First-principles data

[r2SCAN+rVV10] K2NaNpSe4 (P2/m): m_e* (DOS) = 4.6 m_e, electron effective density of states (Nc) at room temperature = 2.5e+20 per cm³, gap to the next-higher conduction band in the same spin channel = 0.06 eV, hole eff. mass = 5.3 m_e, density of states effective mass of holes = 6.2 m_e, N_V (300 K) = 3.9e+20 per cm³
[r2SCAN with HSE06 band edges] MgSe2O5 (Pbcn), interstitial H, in the growth that favours it most: formation energy with the Fermi level at midgap = 1.31 eV
[r2SCAN] Rb3Na2RhF9 (P-3m1): valence-band hole effective mass within the ab plane = 5.9 m_e
[r2SCAN+rVV10] CsGeAsCl6 (P312): first-neighbor distance r(As–Cl) = 2.51 Å, first-neighbor distance r(Ge–Cl) = 2.66 Å, first-neighbor distance r(Cs–Cl) = 3.42 Å
[HSE12] W2TiS2Se4 (P3m1), under uniaxial strain of -3.6% in the [11-20] direction: average DOS within approximately ±0.2 eV of the Fermi level = 0.066 states/eV per atom
[Boltzmann equation in PET-MAD, on a structure that the potential relaxed and DFT didn't] YNiSb (P6_3mc), temperature: 300: proportion of lattice thermal conductivity due to interband phonon tunnelling at room temperature (Boltzmann transport, machine-learned interatomic potential) = 5.31 %, 4-phonon scattering normalised by total scattering for heat-transporting modes at room temperature (phonon Boltzmann equation, MLFF) = 8.3 %, thermal-conductivity-weighted median phonon mean free path at room temperature from the BTE with a machine-learning interatomic potential = 13.9 nm, lattice contribution to the a-axis thermal conductivity at room temperature (MLFF + BTE) = 3.57 W m-1 K-1, b-axis lattice thermal conductivity at room temperature (machine-learned interatomic potential, phonon BTE) = 3.57 W m-1 K-1, c-axis lattice thermal conductivity at room temperature from the Boltzmann transport equation with a machine-learned potential = 3.16 W m-1 K-1; vs experiment: YNiSb (F-43m): thermal conductivity 2.3 W/(m K) (300 K, lattice part)
[r2SCAN] NpFe2Si2 (I4/mmm): magnitude of the Np spin magnetic moment with spin-orbit coupling = 3.35 μ_B, magnitude of the Fe spin magnetic moment with spin-orbit coupling = 2.25 μ_B
[r2SCAN] Ir2FeAl (Fm-3m): volumetric mass density = 14.3 g cm⁻³
[GW (G0W0 from HSE06)] double perovskite LiLa2TaO6, start: HSE06: calculated energy gap = 6.61 eV
[r2SCAN] Mg3Pd2In9 (Immm): average Bader volume of Mg = 9.1 Å³, average Bader volume of Pd = 23.3 Å³, average Bader volume of In = 27.2 Å³
[PBEsol] V2CTe (P6_3/mmc): formation energy = -0.35 eV atom⁻¹
[r2SCAN] RhSbSe (P2_13): EFG tensor eigenvalue V_zz for Rh = -3.87 ×10²¹ V/m², Rh-site field-gradient asymmetry parameter = 0.00, EFG tensor eigenvalue V_zz for Sb = 37.3 ×10²¹ V/m², Sb-site field-gradient asymmetry parameter = 0.00, Sb quadrupolar coupling magnitude = 490 MHz, highest NQR transition frequency for Sb = 147 MHz
[r2SCAN] ScNb3Fe8 (R3m): d_NN(Fe–Fe) = 2.44 Å, first-neighbor distance r(Nb–Fe) = 2.84 Å, first-neighbor distance r(Sc–Fe) = 2.87 Å
[GW (G0W0 from r2SCAN)] Ga4Al3PAs6 (R3m), on the lattice of In4Al3PAs6: calculated minimum direct band gap = 1.061 eV
[PBEsol+DMFT] Pd2Ni (I4/mmm), (100) surface, 5.4 Å thick film: largest long-lived d-shell local moment in the paramagnetic state = 0.921 μ_B, largest instantaneous d-shell magnetic moment = 1.060 μ_B
[r2SCAN+rVV10] K2NbBr6 (potassium hexabromoniobate(IV)) (I4/mmm): valence-band hole effective mass within the ab plane = 1.3 m_e
[PBEsol] Sc3CoAg2 (Cmmm), (001) biaxial strain, ε = -1.2%: average DOS within approximately ±0.4 eV of the Fermi level = 0.782 states/eV per atom, energy relative to the unstrained structure = 2.118 meV per atom, average of the two in-plane principal stresses (tension taken as positive) = -1.235 GPa
[r2SCAN] Ca2Mg(CO3)3 (Cc), (110) surface (remark: perhaps lowered by a distortion): E_surf = 0.82 J/m2
[r2SCAN] ScTiO (P4/nmm) (remark: has imaginary modes): softest phonon mode frequency (negative if unstable) = -67 cm-1, phonon cut-off frequency ν_max = 444 cm-1
[r2SCAN shifted to the HSE06 gap] LaTiTa3O11 (C2): index of refraction for b-polarized light (589 nm) = 2.18, refractive index (589 nm, 21° from c) = 2.19, n (λ = 589 nm, E at 21° to a) = 2.25
[HSE06] 2H-tungsten disulphide, Ga-for-W substitution (remark: further charges may be stable): (−/0) CTL above the VBM = 0.50 eV
[r2SCAN] Pd6GaSn2 (P-62m): average Bader volume of Pd = 17.2 Å³, average Bader volume of Ga = 11.0 Å³, average Bader volume of Sn = 16.2 Å³
[HSE06] SrCa2TeSe2 (Cm): enthalpy of mixing ΔH_mix from the P-3m1 end members SrCa2Te3 and SrCa2Se3 = 24.09 meV per atom
[MACE-MPA-0 (machine-learned potential)] Mn2PtPdNi2 (P4/mmm), at 4 GPa: volume = 13.3 Å3/atom